Computed values

At the r2SCAN level, AgRuCl₆ (space group R3̄, No. 148) shows a basal-plane hole effective mass of 4.1 m₀ and an effective mass of holes in the c direction of 6.9 m₀. According to r²SCAN+rVV10, MgRh2Al (space group P4/mmm) has an atomic volume of 13.8 Å³/atom. At the r2SCAN level, L12 AgAu₃ shows a Re ε_r at 633 nm wavelength of -13 and an imaginary part of the dielectric function at 633 nm of 1.9. According to r2SCAN, Zr6Rh16Si7 (space group Fm-3m) has a Re ε_r at 633 nm wavelength of 1.6 and an imaginary part of the dielectric function at 633 nm of 25. At the r²SCAN+rVV10 level, rocksalt scandium phosphide (space group Fm3̄m, No. 225) shows a density of states within about 0.4 eV of the Fermi energy of 0.107 states/eV per atom. According to r2SCAN, BaPdGe (space group P2₁3, No. 198) has a Pd quadrupolar coupling constant C_Q (absolute value) of 166 MHz, a highest NQR transition frequency for Pd of 49.7 MHz, a V_zz(Ge) of 7.66 ×10²¹ V/m², an electric field gradient asymmetry η at the germanium nucleus of 0.00, a Ge quadrupolar coupling constant C_Q (absolute value) of 36.3 MHz and a highest NQR transition frequency for Ge of 6.05 MHz. At the r²SCAN+rVV10 level, the W(110)/quartz-type SiO₂(0001) interface (remark: this method failed a lab check: a work of adhesion's change between two substrates) shows an interface separation energy of 0.32 J/m², an adhesion energy W_ad (capped at twice the metal's surface energy) of 0.32 J/m² and an equilibrium wetting angle θ_eq of 157 deg. At the r2SCAN level, Na₅PaO₅ (space group C2/m, No. 12) shows a formation energy relative to the convex hull of 0.0 meV atom⁻¹, a cohesive energy E_c of 4.77 eV/atom, a ρ of 4.43 g/cc and a formation energy with SOC of -2.416 eV/atom. According to r2SCAN, SrPtAs (space group I4₁md, No. 109) has a N(E_F) including spin-orbit coupling of 0.37 per eV per atom. At the PBEsol level, Pt2CoNiAl6 (space group Pm) (+1.5% biaxial strain in the (001) plane) shows an atomic volume of 14.9 Å³/atom. At the LDA level, hcp Ir (space group P63/mmc) shows a C33 of 693.1 GPa, a C44 of 113.3 GPa, an isotropic Poisson ratio (VRH) of 0.317, a longitudinal wave velocity of the polycrystalline aggregate of 5.247 km/s, a transverse sound velocity v_t of the polycrystalline aggregate of 2.716 km/s and a Debye temperature from elastic wave velocities of 375.1 K. Experimentally, Ir (Fm-3m) has a Debye temperature of 420 K (calorimetric, fit of specific heat). Experimentally, Ir (cubic, Fm-3m) has a longitudinal speed of sound of 5.416 km/s (0 K). Experimentally, Ir (fcc, Fm-3m) has a Poisson's ratio of 0.26 (298 K, annealed) and a transverse speed of sound of 3050 m/s, or 3.05 km/s. According to HSE06, zinc oxide (ZnO) (space group P6₃/mmc, No. 194) has a computed E_g of 2.60 eV. As measured, ZnO (phase not stated) has a band gap of 3.4 eV (bulk, experimental value). According to r²SCAN+U+rVV10, Pb₂MnO₂Cl₂ (space group C2/m, No. 12) has an absolute local spin moment on Mn including SOC of 4.04 μB. At the r2SCAN level, Zr₃BN (space group Cmcm, No. 63) shows a heat of formation of -1.07 eV/atom. According to r²SCAN+rVV10, Sn3SeS2 (space group P-3m1) (remark: metallic, and in good metals electrons carry most of the heat) has a bulk-to-shear modulus ratio of 1.77, a longitudinal sound velocity of 4.32 km/s, a shear-wave speed c_s of 2.46 km/s, an average elastic wave velocity v_m of 2.73 km/s, a Debye temperature of 278 K and an amorphous limit of the lattice thermal conductivity of 0.60 W m-1 K-1. According to r2SCAN, NaInGe2O6 (space group C2/c) has an atomic volume of 12.4 Å³/atom. In the lab, it shows a volume of 12.54 Å³/atom (293 K, diffraction).